First-principles data

Experimentally, undoped LiTaO3 (R3c) has a band gap of 4.8 eV (powder, UV-vis diffuse reflectance). With DFT-HSE06, we obtain for gallium on the tantalum site in LiNbO3-type lithium metatantalate (doped with 12.5% gallium) a computed largest E_g near the Fermi energy of 2.949 eV, a computed highest occupied to lowest unoccupied eigenvalue gap of 1.540 eV, a net spin magnetisation per cell of 2 μB and a max. atomic spin moment m_s of 0.592 μB. When ZnGeP2 (I-42d) is measured, the band gap is 2.1 eV (single crystal, 300 K). With DD-RSH-CAM, we obtain for chalcopyrite ZGP (I-42d) a computed largest E_g near the Fermi energy of 1.862 eV and a computed highest occupied to lowest unoccupied eigenvalue gap of 1.862 eV. When GeS0.25Se0.75 (alloy, Pnma) is measured, the band gap is 1.27 eV (nanostructure, diffuse reflectance). Calculations on a neutral Ge vacancy (site 4 of 4) in Ge4SSe3 (Pc) (32-atom cell) with DFT-HSE06 yield a computed largest E_g near the Fermi energy of 0.873 eV and a computed highest occupied to lowest unoccupied eigenvalue gap of 0.593 eV. Calculations on Li2AcBS4 (I-42m) with M06-2X yield a computed largest E_g near the Fermi energy of 5.216 eV and a computed highest occupied to lowest unoccupied eigenvalue gap of 5.216 eV. Calculations on arsenic on the nitrogen site (site 2 of 2) in beta-germanium(IV) nitride (1 out of 24) with DD-r2SCANH (remark: doubtful) yield a computed largest E_g near the Fermi energy of 2.399 eV. Calculations on GaAl5N5P (Cm) with DFT-r2SCAN yield a computed largest E_g near the Fermi energy of 1.068 eV and a computed highest occupied to lowest unoccupied eigenvalue gap of 1.068 eV. Calculations on oxygen on the nitrogen site (site 5 of 6) in BaWN3 (P1) (1 out of 18) with DFT-r2SCAN yield a computed largest E_g near the Fermi energy of 0.588 eV and a computed highest occupied to lowest unoccupied eigenvalue gap of 0.588 eV. Calculations on TlHgInCl6 (P312) with sX-LDA yield a computed largest E_g near the Fermi energy of 3.748 eV and a computed highest occupied to lowest unoccupied eigenvalue gap of 3.748 eV. Calculations on TiRuZn (I4mm) with DFT-HSE06 yield a computed largest E_g near the Fermi energy of 0.675 eV and a computed highest occupied to lowest unoccupied eigenvalue gap of 0.675 eV. With r2SCAN+rVV10, we obtain for C substituting for As (site 1 of 4) in Ga7AlAs8 (Cmm2) (1 in 16) a computed largest E_g near the Fermi energy of 1.211 eV and a computed highest occupied to lowest unoccupied eigenvalue gap of 0.000 eV. Calculations on Cd9Se3Te5S (P31m) (pair in the middle configuration) with DFT-HSE06 yield a computed largest E_g near the Fermi energy of 1.182 eV, a computed highest occupied to lowest unoccupied eigenvalue gap of 1.182 eV and a pair interaction energy E_int (negative values indicate attraction) of -0.068 eV. Calculations on Cl substituting for O (site 2 of 3) in K6Fe2O5 (Cm) (1 in 10) with r2SCAN+rVV10 yield a computed largest E_g near the Fermi energy of 1.415 eV and a computed highest occupied to lowest unoccupied eigenvalue gap of 1.415 eV.